Calculated properties

rhombohedral YScS₂ (space group R3m) | r2SCAN | interband contribution to ε_2 at 0.5 eV: 32 | interband contribution to ε_2 at 0.75 eV: 53 | interband contribution to ε_2 at 1 eV: 37 | interband contribution to ε_2 at 1.25 eV: 34 | interband contribution to ε_2 at 1.5 eV: 23 | interband contribution to ε_2 at 2 eV: 6.3
La2Ni3Zn5 (space group P-4m2) | r2SCAN | volume per atom: 18 Å3/atom
MgSc2O4 (space group Fd-3m) | r2SCAN | shear modulus of elasticity: 81 GPa | modulus of elasticity: 207 GPa
trigonal Ga₄V₂O₉ (space group P3̄c1), at 300 K | r2SCAN+U | κ_ph ∥ a: 4.8 W/m-K | phonon thermal conductivity along b: 4.8 W/m-K | phonon thermal conductivity parallel to c: 7.8 W/m-K
Sc4Te5Se (space group C2/m) | r2SCAN+rVV10 | ΔE_f: -1.4 eV atom⁻¹
ZrPd3 (space group I4/mmm) | LDA (remark: doubtful: it includes the strain energy of another functional's geometry) | ΔE_f: -0.8 eV atom⁻¹ [measured: ZrPd3 (P63/mmc): formation enthalpy = -337.6 kJ/mol (powder, direct synthesis calorimetry)]
orthorhombic Sr₂YbH₂Cl₂F₂ (space group Cmce) | r2SCAN | ΔE_f: -2.6 eV atom⁻¹
orthorhombic Pd₃Cu₂In (space group Cmmm) | r2SCAN | L*: 81 | CIELAB red-green coordinate a*: -1 | b* coordinate in CIELAB colour space: 4 | CIELAB chroma: 4
monoclinic C₅H₁₀Cl₂O₂ (space group Cc) | r2SCAN+rVV10 | average net Bader charge per C atom: 0.25 e | average net Bader charge per H atom: 0.18 e | average net Bader charge per O atom: -1.21 e | average net Bader charge per Cl atom: -0.30 e
rhombohedral KPO₂NH (0001) (space group R3̄), terminated by H (out of KH), with O, N, P, K (out of KH) and O beneath | r2SCAN | surface energy σ: 0.3 J/m^2
orthorhombic BaTeS₃ (space group Pnma) | r2SCAN+rVV10 with HSE06 band edges | n-type pinning energy below the conduction band minimum: 0.44 eV
monoclinic Ga₂AlBAs₄ (010) (space group Cm), 7.7 Å film | r2SCAN+rVV10 | computed min. direct gap: 1.380 eV
YBe2B4O8(BO3) (space group Pna21) | r2SCAN | ΔE_f: -2.9 eV atom⁻¹
Nb3Mo3CN5 (space group P3m1), P substituting for C, 1 in 4 | rMS-RPBEl (remark: doubtful: it includes the strain energy of another functional's geometry) | substitutional energy: 2.3 eV
monoclinic Tl₄O₃ (space group P2₁/m) | r2SCAN+rVV10 | energy above the convex hull: 0.0 meV/atom | E_coh per atom: 3.33 eV atom⁻¹ | ρ_calc: 10.65 g cm⁻³ | formation energy per atom including spin-orbit coupling: -0.695 eV atom⁻¹
tetragonal FeCr₂O₄ | r2SCAN+U | main component V_zz of the EFG tensor at Fe: 19.2 ×10²¹ V/m² | η_Q(Fe): 0.00 | main component V_zz of the EFG tensor at Cr: -1.79 ×10²¹ V/m² | η_Q(Cr): 0.37 | modulus of the chromium nuclear quadrupole coupling e²Qq/h: 6.48 MHz | frequency of the uppermost Cr NQR line: 3.31 MHz